Simulation summary

The (0001) surface of MgNi6Ga8 (space group R-3) (9.6 Å film) was studied in DFT-r2SCAN, where its surface energy σ equals 1.55 J/m2. Within DFT-r2SCAN, Ti3VRh2 (space group P4/mmm) is found to have a bulk elastic modulus of 175 GPa. Within DFT-r2SCAN, Lu4ScTl5 (space group P4/mmm) is found to have a heat of formation of -0.32 eV per atom. Within r2SCAN+rVV10 with HSE06 band edges, rhombohedral AlF3(0001) covered by fcc Rh(111) (remark: this method failed a lab check: a barrier's change between two metals on one substrate) is found to have a barrier height ΦBn of 3.96 eV and a barrier height ΦBp of 6.79 eV. Cu2WO4 (space group P-1) was studied in DFT-r2SCAN, where its maximum polar LO phonon wavenumber equals 933 cm-1. ScFe4Ru (space group F-43m) was studied in DFT-r2SCAN, where its g(EF) equals 0.22 per eV per atom. Within DFT-r2SCAN, Cd(In) (site 1 of 2) in In2Al4N3P3 (space group P1) (1 out of 4) is found to have a lattice parameter along the a axis of 3.454 angstrom, a unit-cell parameter b of 6.149 angstrom, a cell parameter along the c axis of 9.360 angstrom, a mean dopant-site bond length (CN = 4) of 2.366 angstrom and a change in average atomic volume of -1.638 %. Within r2SCAN+rVV10 shifted to the HSE06 gap, C13H12Br2N4OZn (space group P-1) is found to have a calculated offset of the absorption onset above the band gap of 0.06 eV, a threshold energy for direct absorption of 10 per micrometer of 2.51 eV, a 589 nm absorption coefficient due to k-conserving transitions of 0.00 per μm and a theoretical maximum power conversion efficiency of a 0.5 μm thick solar cell from direct absorption of 11.3 %. Mg3Se2Te (space group Imm2) was studied in B3LYP, where its lowest q = 0 optical phonon frequency ν_opt (minus sign if imaginary) equals 68.01 cm-1. CsRbThCl6 (space group P-31c) was studied in r2SCAN+rVV10, where its cesium electric field gradient (Vzz) equals 5.55 ×10²¹ V/m², its (Vxx − Vyy)/Vzz at the Cs site equals 0.00, its magnitude of CQ(Cs) equals 0.460 MHz, its highest Cs NQR frequency equals 0.099 MHz, its rubidium electric field gradient (Vzz) equals 2.15 ×10²¹ V/m² and its (Vxx − Vyy)/Vzz at the Rb site equals 0.00. C7H11NO4 (space group P21) (at 1 GPa) was studied in rVV10, where its mean atomic volume equals 7.5 A^3/atom. As measured, C7H11NO4 (P21) at ambient pressure has a volume of 8.09 Å³/atom (100 K, diffraction). Within DFT-r2SCAN, Y3MnAlS7 (space group P63) is found to have a root mean square atomic displacement (Y, ∥ c, 298 K) of 0.092 angstrom, a root-mean-square displacement of yttrium perpendicular to the c axis at 298 K of 0.092 angstrom, a root mean square atomic displacement (Mn, ∥ c, 298 K) of 0.093 angstrom, a root-mean-square displacement of manganese perpendicular to the c axis at 298 K of 0.100 angstrom, a root mean square atomic displacement (Al, ∥ c, 298 K) of 0.076 angstrom and a root-mean-square displacement of aluminum perpendicular to the c axis at 298 K of 0.092 angstrom. SrAl2(PO4)2F2 (space group P212121) was studied in DFT-r2SCAN, where its electron density-of-states effective mass equals 0.64 m_0, its effective density of states for electrons at T = 300 K equals 1.3e+19 per cm³, its CB1–CB2 separation equals 0.40 eV, its hole effective mass equals 9.5 m_0, its mh* (DOS) equals 9.3 m_0 and its effective density of states in the valence band at 300 K equals 7.1e+20 per cm³. Mobile electrons in SrCu2SiSe4 (space group I222) was studied in HSE06+SOC, where its (S²σ/τ)_max at T = 600 K subject to abs(S) ≥ 100 μV/K equals 6.9 ×10¹⁰ W/(m K² s) and its (S²σ/τ)_max at T = 900 K subject to abs(S) ≥ 100 μV/K equals 16 ×10¹⁰ W/(m K² s). CeAgAu (space group P-6m2) was studied in DFT-r2SCAN, where its magnetization equals 0.23 T and its spin polarization at the Fermi level equals 12 %. The (10-14) surface of Hf2GaC (space group R-3m) (outermost layer Hf, subsurface GaC) was studied in DFT-r2SCAN, where its outward relaxation of surface Hf atoms relative to the slab center equals -0.07 angstrom. Within DFT-r2SCAN, Ca3B2N4 (space group C2/m) is found to have an E(VB) − E(VB−1) of 0.33 eV. Within DFT-r2SCAN, Y6NiRh5 (space group Cmmm) is found to have a g(EF) of 0.50 per eV per atom. Hf2ZrBi (space group P4/mmm) was studied in DFT-r2SCAN, where its heat of formation equals -0.16 eV per atom. Pm(Zn) in LiNbO3-type zinc tin trioxide (at the allowed chemical potentials that minimize its formation energy) was studied in r2SCAN with HSE06 band edges, where its defect formation enthalpy with the Fermi energy at midgap equals -0.33 eV. Within DFT-r2SCAN, the Mössbauer signal from 193Ir nuclei in K2Ir3O9 (space group I23) is found to have a δ(Ir) relative to metallic Ir of 0.29 mm/s. Within DFT-r2SCAN, CaLaPd4In2 (space group P-6m2) is found to have a magnitude of CQ(La) of 40.8 MHz, a highest La NQR frequency of 8.74 MHz, an indium electric field gradient (Vzz) of 18.7 ×10²¹ V/m², a (Vxx − Vyy)/Vzz at the In site of 0.00, a magnitude of CQ(In) of 348 MHz and a highest In NQR frequency of 58.0 MHz. Within DFT-r2SCAN, Mg5NiPd2In2 (space group P4/mbm) is found to have a magnitude of CQ(In) of 96.9 MHz and a highest In NQR frequency of 15.9 MHz. Sc2Pt2Ga3Si (space group Cm) was studied in DFT-r2SCAN, where its closest Pt–Si contact distance equals 2.45 angstrom, its closest Ga–Si contact distance equals 2.53 angstrom, its closest Pt–Ga contact distance equals 2.55 angstrom and its closest Sc–Pt contact distance equals 2.76 angstrom.